{"formula": "SrAs2O6 (PbSb2O6 type, P-31m, 9 atoms per cell)", "source": "measured", "unit cell volume [Å³]": 110.2}
{"formula": "FeH16C4N2Cl4 (Pbca, 108 atoms per cell, 110 K, diffraction)", "source": "measured", "unit cell volume [Å³]": 1130}
{"formula": "C11H5O2 (P-1, 36 atoms per cell, 113 K, diffraction)", "source": "measured", "unit cell volume [Å³]": 372.7}
{"formula": "CH6ON6 (P21/c, 56 atoms per cell, 298 K, diffraction)", "source": "measured", "unit cell volume [Å³]": 476.2}
{"formula": "Ca3Cr2(SiO4)3 (uvarovite, Ia-3d, Z = 8)", "source": "measured", "unit cell volume [Å³]": 1732}
{"formula": "Rb2Li14Pr3O14 (Immm, Z = 2, diffraction)", "source": "measured", "unit cell volume [Å³]": 787.3}
{"formula": "KSrBe2B2O6F (P63/m, 26 atoms per cell, 293 K, diffraction)", "source": "measured", "unit cell volume [Å³]": 296}
{"formula": "InCl (P213, 64 atoms per cell, diffraction)", "source": "measured", "unit cell volume [Å³]": 1892}
{"formula": "HC5SBrN3Cl (P21/c, Z = 4, 200 K, diffraction)", "source": "measured", "unit cell volume [Å³]": 740}
{"formula": "Al2Pt (CaF2 type, Fm-3m, Z = 4)", "source": "measured", "unit cell volume [Å³]": 207.6}
{"formula": "Zr(Al0.75Co0.25)2 (alloy, C14, P63/mmc, Z = 4)", "source": "measured", "unit cell volume [Å³]": 201.3}
{"formula": "TiTc (CsCl type, Pm-3m, Z = 1, annealed at 700 °C, X-ray diffraction)", "source": "measured", "unit cell volume [Å³]": 30.08}
{"formula": "KRb2CrF6 (Fm-3m, 40 atoms per cell, diffraction)", "source": "measured", "unit cell volume [Å³]": 685.4}
{"formula": "NiC6O4N18H18Cl2 (P3, 49 atoms per cell, 298 K, diffraction)", "source": "measured", "unit cell volume [Å³]": 458.1}
{"formula": "K2ThAs2O8 (P21/c, Z = 4, 293 K, diffraction)", "source": "measured", "unit cell volume [Å³]": 781.8}
{"formula": "SnH6C2SOF2 (P-1, Z = 2, 100 K, diffraction)", "source": "measured", "unit cell volume [Å³]": 309.3}
{"formula": "Fe2SiO4 (Pnma, Z = 4, 153 K, diffraction)", "source": "measured", "unit cell volume [Å³]": 306.3}
{"formula": "AgAlO2 (2H, P63/mmc, Z = 2, single crystal, X-ray diffraction)", "source": "measured", "unit cell volume [Å³]": 88.75}
{"formula": "CsCl (β (B1), Fm-3m, 8 atoms per cell, above 730 K)", "source": "measured", "unit cell volume [Å³]": 357.9}
{"formula": "PbBi2Te4 (R-3m, hexagonal axes, 21 atoms per cell, powder X-ray diffraction)", "source": "measured", "unit cell volume [Å³]": 713.9}
{"formula": "C6H6O5N2 (P-1, 38 atoms per cell, 293 K, diffraction)", "source": "measured", "unit cell volume [Å³]": 373.4}
{"formula": "Ir (fcc, Fm-3m, 4 atoms per cell)", "source": "measured", "unit cell volume [Å³]": 56.53}
{"formula": "Fe2N (Pbcn, 12 atoms per cell, powder X-ray diffraction)", "source": "measured", "unit cell volume [Å³]": 117.9}
{"formula": "YbCrSb3 (Pbcm, 20 atoms per cell, 295 K, diffraction)", "source": "measured", "unit cell volume [Å³]": 477.6}
{"formula": "Hg3Te2Br2 (cubic, I213, Z = 4)", "source": "measured", "unit cell volume [Å³]": 881.7}
{"formula": "Nb4Co2C (eta (filled Ti2Ni type), Fd-3m, 112 atoms per cell)", "source": "measured", "unit cell volume [Å³]": 1573}
{"formula": "Mn5Si3 (hexagonal D8_8, P63/mcm, 16 atoms per cell, 300 K)", "source": "measured", "unit cell volume [Å³]": 198.9}
{"formula": "CdI2 (P3m1, 21 atoms per cell, diffraction)", "source": "measured", "unit cell volume [Å³]": 744.9}
{"formula": "PS (C2/c, 32 atoms per cell, diffraction)", "source": "measured", "unit cell volume [Å³]": 754.3}
{"formula": "NbSi2 (P6222, 9 atoms per cell, diffraction)", "source": "measured", "unit cell volume [Å³]": 131.4}
{"formula": "CuH5C4N2OF2 (P21/c, Z = 4, 293 K, diffraction)", "source": "measured", "unit cell volume [Å³]": 572.6}
{"formula": "Al4Cu9 (γ brass, Al4Cu9 type, P-43m, Z = 4)", "source": "measured", "unit cell volume [Å³]": 658.5}